TlGaTe2 (thallium gallium telluride) (I4/mcm, No. 140) was studied in r²SCAN, where its vertical energy gap from the conduction band edge to the next band up equals 1.02 eV, its closest approach in energy of the top valence band to the next lower band around the VBM equals 0.31 eV, its smallest principal effective mass of holes equals 0.41 m_e, its largest principal effective mass of holes equals 4.14 m_e, its absolute VBM offset between spin channels equals 0.00 eV and its energy separation between the highest and second-highest valence bands at the VBM k-point equals 0.34 eV. Measurements on it find a hole mass of 0.73 m_e (Hall effect analysis).

Within r2SCAN+U and HSE06, beta-B4NiO7 is found to have a clamped-ion dielectric permittivity ε(∞) of 3.17, a lattice contribution to the static dielectric constant of 3.94, an optical index n of 1.78, a birefringence of 0.036, a normal-incidence reflectivity from ε∞ of 0.079 and an electronic polarisability of 8.96 Å³ per formula unit.

BeTe2Zn (Cm, No. 8) was studied in r2SCAN+rVV10 and r2SCAN, where its electron–LO-phonon coupling constant αe equals 0.388, its Eb (electron polaron) equals 13 meV, its polaron effective mass m*p (electron) equals 0.40 m_e, its Fröhlich polaron coupling constant for holes equals 0.410, its polaron binding energy Ep (holes) equals 14 meV and its average energy of the polar longitudinal-optic modes equals 34 meV.

Within MACE-MPA-0 (machine-learned potential), Nb2CrAg (P4/mmm) is found to have an E_form of 0.17 eV per atom.

Within r²SCAN, InNV3 (Pm-3m, No. 221) is found to have a modulus of rigidity (G) of 73 GPa and an elastic modulus of 185 GPa.

KScSnBr6 (P-31c) was studied in HSE, where its computed direct band gap equals 3.68 eV, its computed fundamental gap including spin–orbit effects equals 3.62 eV and its computed Eg^dir (with SOC) equals 3.62 eV.

ilmenite iron(II) titanate (R-3, No. 148) was studied in PBE+D3, where its Fe spin moment equals 3.35 μB. In the lab, it shows an ordered moment of 4 μB (ilmenite, for Fe).

Within r²SCAN, CaPd3Si2 (Imma, No. 74) is found to have a CIELAB lightness of 72, a CIE 1976 a* coordinate of -5, a CIELAB b* of -1 and a C* (CIELAB color) of 5.